According to r²SCAN+rVV10, In4SiS4 (Cc) has a cell volume per atom of 25.4 A^3/atom.

According to r²SCAN+rVV10, Fr3Bi2Cl9 (R3m) has a cell volume per atom of 33.1 A^3/atom.

At the r²SCAN+rVV10 level, GeTe (Pnma, #62) shows a cell volume per atom of 28.4 A^3/atom. In experiments on GeTe (Fm-3m), the volume is 27.16 Å³/atom (diffraction).

At the DFT-r2SCAN level, Ni2CaSi2 (I4/mmm, #139) shows a cell volume per atom of 15.2 A^3/atom.

At the DFT-PBE level, Li4H3Cl (Pm-3m, #221) shows a cell volume per atom of 11.5 A^3/atom.

According to DFT-r2SCAN, TaHfCN (P4/mmm, #123) has a cell volume per atom of 11.4 A^3/atom.

At the DFT-PBEsol level, RuCo2NiSi8 (C2/m) shows a cell volume per atom of 13.1 A^3/atom.

According to r²SCAN+rVV10, AlBe13 (Fm-3c, #226) has a cell volume per atom of 8.9 A^3/atom.

According to MACE-MPA-0 (machine-learned potential), Ag has a cell volume per atom of 18.0 A^3/atom. As measured, it has a volume of 17.05 Å³/atom (293 K, diffraction).

According to DFT-r2SCAN, Al5Nb3 (P4/mmm, #123) has a cell volume per atom of 16.3 A^3/atom.

According to r²SCAN+rVV10, In2Pt (Fm-3m, #225) has a cell volume per atom of 21.6 A^3/atom. Experiment gives it a volume of 21.48 Å³/atom (diffraction).

According to DFT-r2SCAN, NiFeP (P-62m, #189) has a cell volume per atom of 10.9 A^3/atom.